DFT results

Crystal  Space group  System  Theory  Calculated band gap [eV]  measured
CuTaO3  P21/c  no spin  r²SCAN+U+rVV10  2.29  CuTaO3 (R-3c): band gap = 2.23 eV (powder, diffuse reflectance)